{"formula": "indium aluminum nitride InAl6N7", "sg": "R3m", "case": "uniaxial strain ∥ [0001]: -0.5%", "xc": "GGA-PBEsol", "lowest optical phonon at the zone centre (negative if imaginary) [cm⁻¹]": 65.73, "mean electronic relative permittivity": 5.096, "long-wavelength refractive index (mean over directions)": 2.257}
{"formula": "C26H30O19", "sg": "C2", "xc": "r2SCAN+rVV10", "mean Bader charge (C) [e]": 0.49, "mean Bader charge (H) [e]": 0.33, "mean Bader charge (O) [e]": -1.19}
{"formula": "Mg3Te2O6Br2", "sg": "C2/m", "xc": "r2SCAN+rVV10", "electron mass (along b) [m_e]": 0.45, "electron mass (at 6° from the normal to the ab plane) [m_e]": 0.96, "electron mass (at 6° from a) [m_e]": 1.5}
{"formula": "yttrium aluminum arsenide Y12Al7As", "sg": "I4/mcm", "xc": "r2SCAN meta-GGA", "electrons per atom (filled shells, Y 4d)": 2.0, "band centre from the Fermi level (filled shells, Y 4d) [eV]": -1.56, "electrons per atom (filled shells, Al 3p)": 2.5, "band centre from the Fermi level (filled shells, Al 3p) [eV]": -1.47, "electrons per atom (filled shells, As 4s)": 1.5, "band centre from the Fermi level (filled shells, As 4s) [eV]": -11.26}
{"formula": "francium lithium hydride FrLi2H3", "sg": "Cmcm", "xc": "HSE06 hybrid DFT", "calculated least direct gap [eV]": 4.27, "calculated band gap with spin-orbit coupling [eV]": 4.23, "calculated least direct gap with spin-orbit coupling [eV]": 4.23}
{"formula": "Ga4SiO8", "sg": "C2/m", "xc": "HSE06 hybrid DFT", "calculated band gap [eV]": 4.60}
{"formula": "Ni2La3B2N3", "sg": "I4/mmm", "experimental value": "volume = 14.38 Å³/atom (diffraction)", "xc": "r2SCAN meta-GGA", "volume [Å³/atom]": 14.1}
{"formula": "lanthanum cerium neodymium nitride La3CeNd2N6", "sg": "C2/m", "xc": "r2SCAN meta-GGA", "absorption of a small sphere in water (400 to 700 nm) [μm²/μm³]": 11, "absorption of a small sphere in water (700 to 1350 nm) [μm²/μm³]": 10}
{"formula": "Pb3SbBr3", "sg": "P21/m", "xc": "r2SCAN+rVV10", "mean Bader basin volume (Pb) [Å³]": 28.0, "mean Bader basin volume (Sb) [Å³]": 37.4, "mean Bader basin volume (Br) [Å³]": 38.5}
{"formula": "barium yttrium manganese oxide Ba2Y2Mn4O11", "sg": "Cmmm", "xc": "r2SCAN+U", "electron density of states mass [m_e]": 4.3, "effective density of conduction states at 300 K [per cm³]": 2.3e+20, "distance to the next conduction band of its spin [eV]": 0.02, "hole mass [m_e]": 0.81, "hole density of states mass [m_e]": 4.2, "effective density of valence states at 300 K [per cm³]": 2.2e+20}
{"formula": "YCu2Ga3 intermetallic", "sg": "P6/mmm", "xc": "r2SCAN meta-GGA", "formation energy [eV/atom]": -0.43}
{"formula": "guanajuatite (Bi2Se3)", "case": "tin replacing bismuth, 4c site at fractional coordinates (0.01, 0.25, 0.17), growth optimized for forming this defect", "xc": "r2SCAN+rVV10 with HSE06 band edges", "remark": "further charges may be stable", "formation energy with Fermi level in mid gap [eV]": 0.49}
{"formula": "cadmium indium zirconium sulfide CdIn2Zr2S8", "sg": "Imm2", "case": "(001) facet", "xc": "r2SCAN meta-GGA", "surface energy [J/m2]": 0.30}
{"formula": "radium strontium rhenium oxide Ra2SrReO6", "sg": "R-3", "xc": "r2SCAN meta-GGA", "site moments (Re) [μB]": 0.44}
{"formula": "Sc4NiCu2Ag intermetallic", "sg": "R-3m", "xc": "r2SCAN meta-GGA", "permittivity at 633 nm (ε1)": -2.0, "permittivity at 633 nm (ε2)": 6.9}
{"formula": "MoW2Te4Se2", "sg": "P3m1", "case": "electrons", "xc": "HSE06+SOC", "Seebeck coefficient at 900 K (doping 1e+18 per cm³) [μV/K]": -147, "Seebeck coefficient at 900 K (doping 1e+19 per cm³) [μV/K]": -255, "Seebeck coefficient at 900 K (doping 1e+20 per cm³) [μV/K]": -157}
{"formula": "Pt7Ni2", "sg": "P-31m", "case": "at 7.5 GPa", "xc": "PET-OMat-S (machine-learned potential)", "lowest optical phonon at the zone centre (negative if imaginary) [cm⁻¹]": 64.61}
{"formula": "ZrTiO4", "sg": "P21212", "xc": "r2SCAN meta-GGA", "electrons per atom (filled shells, Zr 4d)": 1.7, "band centre from the valence band top (filled shells, Zr 4d) [eV]": -3.11, "electrons per atom (filled shells, Ti 3d)": 1.9, "band centre from the valence band top (filled shells, Ti 3d) [eV]": -3.01, "electrons per atom (filled shells, O 2p)": 4.9, "band centre from the valence band top (filled shells, O 2p) [eV]": -2.13}
{"formula": "SrLaMg2 intermetallic", "sg": "P4/mmm", "xc": "r2SCAN meta-GGA", "permittivity at 633 nm (ε1)": -5.9, "permittivity at 633 nm (ε2)": 14}
{"formula": "lithium niobium oxide LiNb3O8", "sg": "C2/c", "xc": "r2SCAN meta-GGA", "electron Frohlich coupling": 2.62, "electron polaron binding [meV]": 235, "electron polaron mass [m_e]": 2.8, "hole Frohlich coupling": 3.48, "hole polaron binding [meV]": 317}
{"formula": "Hf4FeCu intermetallic", "sg": "P4/mmm", "xc": "r2SCAN meta-GGA", "volume [Å³/atom]": 18.1}
{"formula": "neptunium bromide NpBr3", "sg": "P63/m", "xc": "r2SCAN+rVV10", "nearest neighbours (Np–Br) [Å]": 3.05}
{"formula": "low-temperature V3O5", "xc": "r2SCAN+U", "electron mass (at 2° from the normal to the bc plane) [m_e]": 4.9, "electron mass (at 2° from c) [m_e]": 18, "electron mass (along b) [m_e]": 25}
{"formula": "rutile VO2", "sg": "P42/mnm", "xc": "PBEsol+DMFT", "largest lasting moment of a d shell in the paramagnet [μB]": 0.614, "largest instantaneous moment of a d shell [μB]": 1.571, "mass enhancement of the quasiparticles": 1.954}